DFT (r2SCAN) run on β-MoB finished: average volume per atom = 10 Å³ per atom [experiment: MoB (I41/amd): volume 10.23 Å³/atom (diffraction)]